Ag2MgSnSe4 [I-42m] | r2SCAN+rVV10 | enthalpy of formation -0.55 eV per atom
hexagonal Ti4PN3 [P6_3/mmc] | r2SCAN | enthalpy of formation -1.73 eV per atom
rhombohedral Hf2GaB [R3m] | PBEsol | enthalpy of formation -0.43 eV per atom
CaHfZn17 [R3m] | r2SCAN | enthalpy of formation -0.17 eV per atom
tetragonal TiGeO4 [I-4m2] | SevenNet-l3i5+D3(BJ) (machine-learned potential) | enthalpy of formation -2.31 eV per atom
tetragonal TiNbGe [I4/mmm] | MS2 | enthalpy of formation -0.58 eV per atom
seifertite (SiO2) | r2SCAN | enthalpy of formation -2.82 eV per atom; vs measured: SiO2 (α): formation enthalpy -910.7 kJ/mol (single crystal, 298.15 K, calorimetry)
orthorhombic HfTi2Au2NiAl3 [Amm2] | PBEsol | enthalpy of formation -0.56 eV per atom
IrGe [Pnma] | r2SCAN | enthalpy of formation -0.34 eV per atom; vs measured: formation enthalpy -66.21 kJ/mol (direct synthesis calorimetry)
tetragonal Co2PdMn4 [I4mm] | PBEsol (remark: not the ground state; doubtful) | enthalpy of formation 0.04 eV per atom
monoclinic La2Fe2SiGe3 [Cm] | HSE06 (remark: doubtful: it includes the strain energy of another functional's geometry) | enthalpy of formation -0.28 eV per atom
orthorhombic K3Au2 [Immm] | r2SCAN | enthalpy of formation -0.28 eV per atom